SrSnV2O8 (C2/c), Mo on V's site by r2SCAN with HSE06 band edges → number of unpaired electrons (q = +1) 0.00, number of unpaired electrons (q = 0) 1, number of unpaired electrons (q = -1) 0.00
MgAu2O4 (P21/c) by DFT-r2SCAN → shear modulus 56 GPa, Young's modulus 145 GPa
HfZrO4 (P21/c), at 600 K by DFT-r2SCAN → median heat-carrier MFP 13 nm, median phonon group velocity (heat-carrying modes) 3.4 km s⁻¹, median phonon lifetime (heat-carrying modes) 4.2 ps
HgScAu$_2$Si$_2$ (P$\bar{6}$m2, hexagonal), +1.5% (0001) biaxial strain by DFT-PBEsol (remark: doubtful) → strain energy 4.213 meV atom⁻¹
K$_5$H$_4$Br (R$\bar{3}$m, rhombohedral) by r2SCAN+rVV10 → E_above_hull 19 meV atom⁻¹, cohesive energy E$_c$ 2.17 eV per atom, crystal density 1.86 g/cm³
Ta$_2$ZrWC$_3$ (R3m, rhombohedral), same cell size and shape as Ta$_2$NbWC$_3$ by DFT-r2SCAN → density of states within about 0.2 eV of the Fermi energy 0.384 states/eV per atom
mercuric tungstate (C2/c, monoclinic) by r2SCAN+rVV10 → bulk modulus B 91 GPa; vs measured: bulk modulus 72.7 GPa (powder, high-pressure X-ray diffraction to 16 GPa)
cadmium diarsenide (I4$_1$22, tetragonal), electrons in the conduction band by HSE06 with spin–orbit coupling → thermopower at 300 K for a doping level of 1e+18 cm⁻³ -347 μV K⁻¹, thermopower at 300 K for a doping level of 1e+19 cm⁻³ -169 μV K⁻¹, thermopower at 300 K for a doping level of 1e+20 cm⁻³ -59 μV K⁻¹
Sr$_4$Nb$_3$O$_{10}$(PO$_4$) (P1, triclinic) by DFT-r2SCAN → volume 14 Å^3/atom
BPSe4 (I222) by r2SCAN+rVV10 → electric field gradient (EFG) V$_{zz}$ at boron nuclei 0.069 ×10²¹ V/m², boron electric field gradient (EFG) asymmetry parameter 0.98, size of the B NMR quadrupolar coupling C$_Q$ 0.068 MHz, B NQR frequency ν$_{NQR}$ (highest line) 0.039 MHz, electric field gradient (EFG) V$_{zz}$ at phosphorus nuclei 0.193 ×10²¹ V/m², phosphorus electric field gradient (EFG) asymmetry parameter 0.57
Pb3Nb2TiO9 (P-3m1) by optB86b-vdW → density of states within about 0.4 eV of the Fermi energy 0.320 states/eV per atom
Sc$_4$InSnC$_2$ (P$\bar{6}$m2, hexagonal), same cell size and shape as Ti$_4$InSnC$_2$ by WC → calculated band-gap energy 0.0 eV
Cu2Sb-type MnAlGe (P4/nmm), at 600 K by DFT-r2SCAN → phonon frequency at which cumulative κ$_{lat}$ reaches 50% of the total 81 cm-1, phonon frequency at which cumulative κ$_{lat}$ reaches 90% of the total 209 cm-1
bixbyite indium sesquioxide (Ia$\bar{3}$, cubic), H interstitial paired with substitutional C on the O site by DFT-HSE06 (remark: C_O–H_i(+7) may not be converged) → metastable (7+/6+) charge transition level above the VBM 1.14 eV, metastable (7+/6+) charge transition level below the CBM 1.46 eV
Ti$_3$WN$_4$ (Pm$\bar{3}$m, cubic) by DFT-r2SCAN → shear modulus 172 GPa, Young's modulus 438 GPa
Cu(111) on ScPO4(100) (zircon structure) by r2SCAN+rVV10 → film–substrate separation 2.08 Å
MgVI$_4$ (R$\bar{3}$m, rhombohedral) by rVV10 → E$_f$ -1.1 eV per atom
Ba2MgAu4Sb3 (P-4m2) by r2SCAN+rVV10 → density of states at the Fermi energy including spin-orbit interaction 0.34 per eV per atom
Th$_2$PtAs$_2$ (P6$_3$/mmc, hexagonal) by DFT-r2SCAN → intermediate-to-maximum principal plasma frequency ratio 1, solar absorptance of a flat surface 52 %, visible light transmittance of a film 10 nm thick 38 %, negative of the ratio of the real to the imaginary part of the permittivity at 633 nm 0.00, reflectance R at λ = 633 nm 41 %, polarised reflectance contrast ΔR at 633 nm 3 points
AlOCl (Pmmn), electrons by r2SCAN with spin–orbit coupling → thermopower at 900 K for a doping level of 1e+18 cm⁻³ -520 μV K⁻¹, thermopower at 900 K for a doping level of 1e+19 cm⁻³ -323 μV K⁻¹, thermopower at 900 K for a doping level of 1e+20 cm⁻³ -144 μV K⁻¹
ZrSnSe4, sheet by DFT-r2SCAN → density of states within about 0.2 eV of the Fermi energy 0.128 states/eV per atom
Li$_2$MnBr$_6$ (R$\bar{3}$, rhombohedral) by r2SCAN+rVV10 → energy barrier for interlayer sliding 1.32 meV/Å²
Pnma NiGe(001) on R-3m Y2C(10-14) by r2SCAN+rVV10 → work of separation 2.97 J/m², minimum interfacial distance 1.92 Å, ΔΦ (NiGe relative to Y$_2$C) 1.73 eV
zinc metasilicate (Pbca, orthorhombic) by DFT-r2SCAN → mean force-constant self-term for Zn 172 N/m, mean force-constant self-term for Si 733 N/m, mean force-constant self-term for O 331 N/m